Calculated properties

Cr2MnAuN [No. 25] by r2SCAN meta-GGA -> states at the Fermi level 0.26 per eV per atom
ZrCuAs2 [No. 139] by r2SCAN meta-GGA -> resistivity times mean free path along worst axis 38.1 ×10⁻¹⁶ Ω m²
rocksaline MgWN2, -1% biaxial strain in the (0001) plane by MN12-L -> theoretical smallest direct gap 2.155 eV
HfSn3O8 [P2] by PBE0 -> theoretical widest gap near the Fermi level 4.918 eV, theoretical gap between filled and empty levels 4.918 eV
TiTaS3 [P21/m] by r2SCAN meta-GGA -> quadrupole coupling size (Ta) 852 MHz, highest NQR line (Ta) 165 MHz
SrIr5Zn7 [No. 44] by r2SCAN meta-GGA -> interband ε2 (0.5 eV) 88, interband ε2 (0.75 eV) 67, interband ε2 (1 eV) 43, interband ε2 (1.25 eV) 30, interband ε2 (1.5 eV) 26, interband ε2 (2 eV) 21
Cu2SiSe3 [No. 9] by r2SCAN meta-GGA -> formation energy -0.36 eV per atom
ScNbCoRu [No. 99] by r2SCAN meta-GGA -> plasma frequency 3.71 eV, rms Fermi velocity 3.39 ×10⁵ m/s, resistivity times mean free path 14.0 ×10⁻¹⁶ Ω m², lowest plasma frequency 3.01 eV, highest plasma frequency 4.02 eV, resistivity times mean free path along best axis 12.5 ×10⁻¹⁶ Ω m²
CuScZrSe4 [No. 74], at 600 K by r2SCAN meta-GGA -> median free path (heat carriers) 32 nm, median speed (heat carriers) 2.2 km/s, median lifetime (heat carriers) 12 ps
Si, (N_i + C_i) complex by HSE06 hybrid DFT (remark: shallow levels aren't counted) -> highest stable charge 0 e, lowest stable charge -1 e
hexagonal close-packed Al, +0.8% uniaxial strain along [0001] by r2SCAN meta-GGA (remark: doubtful: the k-mesh, or the interpolation on it, may be too coarse) -> energy relative to the unstrained cell 0.839 meV/atom, uniaxial stress, positive in tension 1.672 GPa
Y6SeO12 [No. 148], Ca_Y center, in equilibrium with the phases into which the crystal would decompose by r²SCAN with HSE06 band edges -> formation energy with Fermi level in mid gap 1.16 eV
Ti4Al2CO [No. 164] by anisotropic Eliashberg theory in r²SCAN -> superconducting temperature by anisotropic Eliashberg theory in r2SCAN, with any correction for spin-orbit coupling 0.9 K
CoNi12Al3 [No. 123] by r2SCAN meta-GGA -> volume 10.9 Å³ per atom
Ti4NiN2 [No. 63] by r2SCAN meta-GGA -> nearest neighbours (Ti–N) 2.08 Å, nearest neighbours (Ti–Ni) 2.41 Å
Sr4Cu6F19 [No. 197] by HSE06 hybrid DFT -> theoretical gap of one spin 6.61 eV
chalcopyrite AgInSe2 by PET-MAD-S 1.6+D3(BJ) (machine-learned potential) -> volume 27.5 Å³ per atom [experiment: volume 27.00 Å³/atom (diffraction)]
MnMoSe4 [No. 187], at 600 K by r²SCAN+rVV10 -> median free path (heat carriers) 58 nm, median speed (heat carriers) 2.6 km/s, median lifetime (heat carriers) 17 ps
Ba3Ir2O9 [No. 194] by HSE06 hybrid DFT -> theoretical least direct gap 2.17 eV
MgCd2HgTe4 [No. 111], at 4 GPa by DFT (PBEsol) -> volume 31.3 Å³ per atom
Nb3AsSe3 [No. 176] by r2SCAN meta-GGA -> mean interband ε2 from 800 to 2500 nm 18
TiRu5 [No. 38] by r2SCAN meta-GGA -> lattice constant a 4.320 Å, lattice constant b 8.159 Å, lattice constant c 4.711 Å, density 11.06 g/cm³, mean distance to the nearest neighbour 2.665 Å, mean distance from Ti to its 12 nearest neighbours 2.706 Å
K2VCl4F2 [C2/m] by r²SCAN+U -> theoretical least direct gap 1.75 eV
CuAu3(100) (Pm-3m)/GaSb(100) (F-43m) junction by r²SCAN+rVV10 -> shortest distance across 2.54 Å, interface dipole 0.79 eV
3C-SiC, Sn_C center by r²SCAN with HSE06 band edges -> zero phonon line (hole capture at charge 0) 1.12 eV, relaxation energy (hole capture at charge 0) 0.31 eV, mean phonon energy (hole capture at charge 0) 79 meV, lower bound on the Huang Rhys factor (hole capture at charge 0) 4.0, classical barrier to nonradiative capture (hole capture at charge 0) 0.52 eV, emission peak if radiative (hole capture at charge 0) 0.81 eV
V2Ag5 [I4/mmm] by AM05 -> reflectance at 589 nm 66.09 %, refractive index at 589 nm 2.242, extinction coefficient at 589 nm 3.992, refractive index at 193 nm 1.042, extinction coefficient at 193 nm 1.582
Hf2Si on a Si(111) substrate, with S segregated at the interface by r2SCAN meta-GGA -> interface energy 0.63 J/m²
ScVRh4Ga2 [No. 123] by r2SCAN meta-GGA -> colour CIELAB (L*) 74, colour CIELAB (a*) 5, colour CIELAB (b*) 5, colour CIELAB (C*) 7
Cu(100) (Fm-3m)/HfO2(100) (Pca21) junction by r²SCAN+rVV10 -> shortest distance across 2.02 Å, interface dipole 0.180 eV
Ca7Pd3 [No. 186] by r2SCAN meta-GGA -> unscreened plasma energy of free electrons 2.45 eV, least unscreened plasma energy over polarisations 2.09 eV, lowest plasmon 5.38 eV, plasmonic quality −ε1/ε2 at 633 nm 1.2, sunlight absorbed by an opaque piece 35 %, daylight through a 10 nm film 52 %
Sb3O7F [No. 65] by r²SCAN shifted to the HSE06 gap -> refractive index at 589 nm (along a) 2.13, refractive index at 589 nm (along b) 2.08, refractive index at 589 nm (along c) 2.04
C9H21O4P [P63] by r²SCAN+rVV10 shifted to the HSE06 gap -> refractive index at long wavelengths 1.59, electronic permittivity 2.51, refractive index at 589 nm 1.60, birefringence at long wavelengths 0.017, birefringence at 589 nm 0.018, Abbe number 68